AcZnPa2N5 [I4/mcm] | r2SCAN shifted to the HSE06 gap | ordinary index no at 589 nm (E ⊥ c) 3.56 | nc(589 nm) 3.28
In0.1875Al0.8125Sb/GaSb on GaSb(001) | HSE06 with spin–orbit coupling | conduction band discontinuity ΔEc (positive if higher in GaSb) -0.415 eV | valence band discontinuity ΔEv (positive if higher in In0.1875Al0.8125Sb) -0.303 eV | calculated bandgap of In0.1875Al0.8125Sb 1.307 eV | calculated bandgap of GaSb 0.589 eV
Co3NbP2 [Pm] | r2SCAN+rVV10 | density 7.90 g/cm^3 | decomposition energy (negative if stable) -9 meV atom⁻¹ | cohesive energy per atom 5.52 eV/atom | N(EF) 0.30 per eV per atom
LiSiBO4 [I-4] | HSE06 hybrid DFT | optical dielectric constant 2.57 | refraction index 1.60 | birefringence Δn 0.008 | reflectance in the transparent region below the gap 0.054 | αel 5.39 Å³ per formula unit
IrAsP [P21/c] | r2SCAN meta-GGA | energy separation ΔE to the next valence band 0.42 eV
VO [Pmmn], (010) surface | the study of adsorption in HSE06 (starting from r2SCAN's structures) | adsorption energy E_ads of OH calculated with the HSE06 hybrid functional -1.00 eV
As2Te2S [P-1], holes | HSE06 with spin–orbit coupling | thermoelectric power (TEP) at 900 K with doping of 1e+18 per cubic centimetre -119 uV/K | thermoelectric power (TEP) at 900 K with doping of 1e+19 per cubic centimetre 388 uV/K | thermoelectric power (TEP) at 900 K with doping of 1e+20 per cubic centimetre 254 uV/K | thermoelectric power (TEP) at 900 K with doping of 1e+21 per cubic centimetre 99 uV/K
LaYB2O6 [Pmc21] | PBEsol ΔSCF, scaled to measurement | estimated lowest 4f→5d absorption energy of Ce³⁺ 4.22 eV
KNi(SO4)2 [P-3] | r2SCAN+U | net magnetization 0.00 μB per atom
a-HfScON (22.4 at.% Hf, 19 at.% Sc, 29.3 at.% O and 29.3 at.% N) | r2SCAN+rVV10 (remark: a learned potential made the glass) | phonon heat capacity Cv(100 K) in the harmonic approximation 0.133 J/(g K) | phonon heat capacity Cv(150 K) in the harmonic approximation 0.204 J/(g K) | phonon heat capacity Cv(200 K) in the harmonic approximation 0.259 J/(g K) | phonon heat capacity Cv(250 K) in the harmonic approximation 0.300 J/(g K) | phonon heat capacity Cv(300 K) in the harmonic approximation 0.330 J/(g K) | phonon heat capacity Cv(400 K) in the harmonic approximation 0.369 J/(g K)
VRhPtZn [P4mm] | r2SCAN meta-GGA | free-carrier plasma energy without interband screening 4.16 eV | smallest principal Drude plasma energy ħω_p 3.36 eV | lowest plasmon energy 12.48 eV | localised surface plasmon Q factor (−ε1/ε2) for 633 nm light 0.11 | solar absorptivity of the opaque material 37 % | luminous transmittance of a 10 nm thick film 16 %
CdCu2GeSe2S2 [C2], V_Cd | r2SCAN with HSE06 band edges | (0/1-) CTL above the VBM 0.05 eV | (0/1-) CTL below the CBM 1.15 eV | (1-/2-) CTL above the VBM 0.21 eV | (1-/2-) CTL below the CBM 0.99 eV
MoAs2 [P63/mmc] | GGA-PBEsol | formation energy per atom -0.16 eV/atom
SnZnAg2S4 [I-4], Sr_Ag, growth environment most conducive to this defect, lattice site 2c (0, 0.5, 0.25) | r2SCAN with HSE06 band edges | formation energy for EF in the middle of the band gap 0.87 eV
Rh2CsAs2 [I4/mmm] | GGA-PBEsol | V/N 23.3 Å3/atom
Ga2TiSc [P4/mmm] | r2SCAN meta-GGA | interband ε2 at 0.5 eV 30 | interband ε2 at 0.75 eV 29 | interband ε2 at 1 eV 21 | interband ε2 at 1.25 eV 18 | interband ε2 at 1.5 eV 15 | interband ε2 at 2 eV 19
a-SiMgON (33.6 at.% Si, 1.8 at.% Mg, 56.3 at.% O and 8.4 at.% N) | r2SCAN+rVV10 (remark: a learned potential made the glass; the cells have voids; this method failed its lab check; its conductivities tend to be low) | 100 K thermal conductivity by the Allen-Feldman (AF) method 0.453 W m⁻¹ K⁻¹ | 150 K thermal conductivity by the Allen-Feldman (AF) method 0.652 W m⁻¹ K⁻¹ | 200 K thermal conductivity by the Allen-Feldman (AF) method 0.793 W m⁻¹ K⁻¹ | 250 K thermal conductivity by the Allen-Feldman (AF) method 0.896 W m⁻¹ K⁻¹ | 400 K thermal conductivity by the Allen-Feldman (AF) method 1.08 W m⁻¹ K⁻¹ | 500 K thermal conductivity by the Allen-Feldman (AF) method 1.15 W m⁻¹ K⁻¹
Rb3OI [P63/mmc] | r2SCAN+rVV10 | E above hull 0.0 meV atom⁻¹ | cohesive energy per atom 2.75 eV/atom | density 3.87 g/cm^3 | E_form (SOC) -1.389 eV/atom
Mo3WSe8 [P-6m2] | r2SCAN and r2SCAN+rVV10 | largest component of the Pockels tensor 0.09 pm/V | maximum electro-optic figure of merit n³r 5.46 pm/V | maximum n³r/ε with ε along the applied field 0.35 pm/V
C2H3N [Cmc21], external pressure of 3 GPa | rVV10 | V/N 8.2 Å3/atom
Cs2RbVBr6 [Fm-3m] | HSE06 hybrid DFT | calculated direct band gap 2.92 eV
Al3GaN2P2 [Cm], C_N (next to 3 Al and 1 Ga), on 1 of 8 sublattice sites | r2SCAN meta-GGA | substitution energy E_sub 1.94 eV
Bi2Te3 [R-3c] | GGA-PBEsol (remark: without LO-TO splitting) | highest optical phonon frequency at Γ 125 cm⁻¹ [expt.: Bi2Te3 (R-3m): highest zone-centre phonon 134 cm⁻¹ (single crystal, 298 K, A1g Raman mode, bulk, Raman spectroscopy)]
Mn6HfGe6 [P6/mmm] | r2SCAN meta-GGA | mean Bader basin volume V_Bader of Hf 14.0 Å^3 | mean Bader basin volume V_Bader of Mn 11.3 Å^3 | mean Bader basin volume V_Bader of Ge 16.8 Å^3
Cr4AlGeC2 [P-6m2] | r2SCAN meta-GGA (remark: metallic, and in good metals electrons carry most of the heat) | bulk-to-shear modulus ratio 1.45 | longitudinal acoustic velocity 7.19 km/s | transverse speed of sound 4.31 km/s | Debye sound velocity vD 4.77 km/s | Debye temperature θD 631 K | κ_min 1.7 W m⁻¹ K⁻¹
Tl2Bi2US6 [C2/m] | r2SCAN+rVV10 shifted to the HSE06 gap | static refractive index n(0) 2.73 | optical dielectric constant 7.48 | RI at 589 nm 2.96 | birefringence in the long-wavelength limit 0.143 | 589 nm birefringence 0.187 | optical absorption edge at 1 μm⁻¹ (direct transitions only) 2.31 eV
Ni12K2As7 [P-6] | GGA-PBEsol | formation energy per atom -0.29 eV/atom
C17H18N2OS [P-1] | r2SCAN+rVV10 shifted to the HSE06 gap | principal index of refraction at λ = 589 nm with vibration direction 49° from c 1.68 | refractive index at 589 nm in a direction 38° from the b axis 1.85 | n (λ = 589 nm, E at 44° to a) 1.92
LiAg2VO4 [I-4] | r2SCAN meta-GGA | frequency of the highest phonon mode 857 cm⁻¹ | highest longitudinal-optic mode frequency at the Brillouin zone centre 857 cm⁻¹ | mean vibrational frequency 325 cm⁻¹ | Debye temperature from the mean phonon frequency 623 K | max. phononic bandgap width 260 cm⁻¹ | zero-point energy 60.4 meV atom⁻¹
PaLaSr2S6 [R3] | r2SCAN+rVV10 | number of electrons in occupied 3p states per S atom 4.8 | centroid of the occupied S 3p PDOS (E_VBM = 0) -1.18 eV
Bi4SrBa5 [C2/m] | HSE06 hybrid DFT | calculated energy gap 0.08 eV
CoZrSi(010) surface [P21/m], 7.5 Å thick | DFT-LDA (remark: doubtful: it includes the strain energy of another functional's geometry) | surface energy σ 2.75 J/m2